compound, source, cell volume
"Tl4SnTe3 (I4/mcm, 32 atoms per cell)", measured, "1012 Å³, or 31.63 Å³ per atom"
"SnO2 (P42/mnm, 6 atoms per cell)", measured, "70.62 Å³, or 11.77 Å³ per atom"
"CuInSe2 (chalcopyrite, I-42d, 16 atoms per cell)", measured, "387.5 Å³, or 24.22 Å³ per atom"
"KFe2S3 (Cmcm, Z = 4, diffraction)", measured, "540.3 Å³, or 22.51 Å³ per atom"
"Bi (R-3m, R-3m, hexagonal axes, 6 atoms per cell)", measured, "212.5 Å³, or 35.41 Å³ per atom"
"NdB2Rh3 (P6/mmm, Z = 1, polycrystal, powder X-ray diffraction)", measured, "79.87 Å³, or 13.31 Å³ per atom"
"SiC (zincblende, F-43m, Z = 4)", measured, "81.75 Å³, or 10.22 Å³ per atom"
"NbN (NaCl type (B1), Fm-3m, Z = 4)", measured, "85.77 Å³, or 10.72 Å³ per atom"
"C14H8ClNO2 (P212121, Z = 4, 294 K, diffraction)", measured, "1143 Å³, or 10.99 Å³ per atom"
"CsCN3O6 (P21/c, 44 atoms per cell, 163 K, diffraction)", measured, "632.2 Å³, or 14.37 Å³ per atom"
"RbCdCl3 (Pnma, 20 atoms per cell, diffraction)", measured, "537.9 Å³, or 26.90 Å³ per atom"
"ThFe5 (P6/mmm, Z = 1, diffraction)", measured, "92.03 Å³, or 15.34 Å³ per atom"
"KCuMoS4 (I-4, 14 atoms per cell, single crystal, single-crystal diffraction)", measured, "340.1 Å³, or 24.29 Å³ per atom"
"As (A7, R-3m, hexagonal axes, 6 atoms per cell)", measured, "131 Å³, or 21.84 Å³ per atom"
"BaRu4Sb12 (filled skutterudite, Im-3, 34 atoms per cell)", measured, "808.3 Å³, or 23.77 Å³ per atom"
"YbPo (NaCl type, Fm-3m, 8 atoms per cell, 298 K)", measured, "280 Å³, or 35.00 Å³ per atom"